First-principles data

crystal	space group	case	measured	functional	remark	result
orthorhombic perovskite strontium metaplumbate	-	-	formation enthalpy -949.4 kJ/mol (powder, 298.15 K, isoperibol solution calorimetry in 6M HCl)	r2SCAN+rVV10	-	ΔHf -2.00 eV atom⁻¹
hexagonal WSeS (tungsten sulfide selenide)	P-6m2	F_S center	-	r2SCAN+rVV10 with HSE06 band edges	-	ZPL position for electron capture by a center of charge +1 0.80 eV; structural relaxation energy after a defect of charge +1 captures an electron 0.42 eV; average phonon energy for electron capture in charge state +1 19 meV; lower-bound estimate of the Huang–Rhys parameter S for electron trapping in charge state +1 22.0; classical electron capture barrier ΔEb (initial charge +1) 0.08 eV; Eem (radiative e⁻ capture, initial charge +1) 0.38 eV
stannite CZGSe	I-42m	Sb_Ge center, at the defect's most favorable μ limit	-	r2SCAN with HSE06 band edges	-	defect formation enthalpy with the Fermi energy at midgap 1.05 eV
Pb3S2Cl2	C2/m	-	-	r2SCAN+rVV10	-	average Bader charge of Pb 1.14 e; average Bader charge of S -1.00 e; average Bader charge of Cl -0.71 e
rock-salt magnesium sulphide	Fm-3m	Cu_Mg center	-	r2SCAN with HSE06 band edges	-	(+/0) CTL above the VBM 0.60 eV; (+/0) CTL below the CBM 3.21 eV; (0/-) CTL above the VBM 1.61 eV; (0/-) CTL below the CBM 2.19 eV
YCrW2O8	P2/c	-	-	r2SCAN+U	-	B/G 2.63; longitudinal sound velocity 5.99 km/s; vt 3.01 km/s; mean sound speed 3.37 km/s; Debye temperature TD 442 K; glass limit of κ_lat 1.3 W m-1 K-1
tetragonal CaCu2SiSe4	I-42m	-	-	DFT (r2SCAN)	-	ΔHf -0.80 eV atom⁻¹
tetragonal ScTa3Ag4	I4mm	-	-	DFT (r2SCAN)	-	lowest zone-centre optic mode frequency (negative when imaginary) 65.48 cm-1
Sr2GaAlS5	Cmc21	-	-	DFT (r2SCAN)	signs depend on the cell's orientation	piezoelectric modulus e15 -0.14 C/m2; piezoelectric modulus e24 0.25 C/m2; piezoelectric modulus e31 0.01 C/m2; piezoelectric modulus e32 0.40 C/m2; piezoelectric modulus e33 0.43 C/m2
V2Ir9Cu	P4/mmm	-	-	DFT (r2SCAN)	-	reflectance (λ = 450 nm) 72 %; reflectance (λ = 550 nm) 72 %; reflectance (λ = 633 nm) 72 %; reflectance (λ = 650 nm) 72 %
K2NaNbSe4	I-42m	-	-	SevenNet-0 (machine-learned potential)	-	ΔHf -1.08 eV atom⁻¹
trigonal GaGeSb	P-3m1	at a temperature of 600 K	-	r2SCAN+rVV10	metallic, and in good metals electrons carry most of the heat; the lattice part leaves out scattering by electrons, so may be too high	lattice thermal conductivity (kL) 11 W m-1 K-1; lattice thermal conductivity κl in the absence of isotopic disorder 11 W m-1 K-1; κL at 100 nm grain size 5.5 W m-1 K-1; lattice thermal diffusivity αL 7.0 mm²/s; CV per unit volume 1.53 MJ/(m³ K); heat-capacity-weighted anharmonic linewidth (% of frequency) 1.5
orthorhombic NH4CdCl3	Pnma	-	-	r2SCAN+rVV10	-	m*_DOS (electrons) 0.42 m0; effective conduction band density of states (300 K) 6.8e+18 cm⁻³; CB1–CB2 separation 0.54 eV; mh* 4.2 m0; mdh* 11 m0; valence-band effective DOS at 300 K 9.4e+20 cm⁻³
monoclinic Pb3GeBr6Cl2	C2/m	-	-	r2SCAN+rVV10	-	E above hull 68 meV atom⁻¹; energy of cohesion 3.05 eV atom⁻¹; density 5.19 g/cm^3; formation energy with SOC -0.902 eV atom⁻¹
cubic ZnTe (zinc telluride)	F-43m	XPS Te 3d5/2 signal	-	hybrid DFT (HSE06)	-	electron binding energy with the valence band edge Ev taken as zero 569.13 eV
a-Mg0.9Hf0.1O1.1 in contact with germanium	-	-	-	r2SCAN with hybrid band edges	a learned potential made the glass; this method failed its lab check	Ec(Mg0.9Hf0.1O1.1) - Ec(Ge) 2.441 eV; Ev(Ge) - Ev(Mg0.9Hf0.1O1.1) 2.795 eV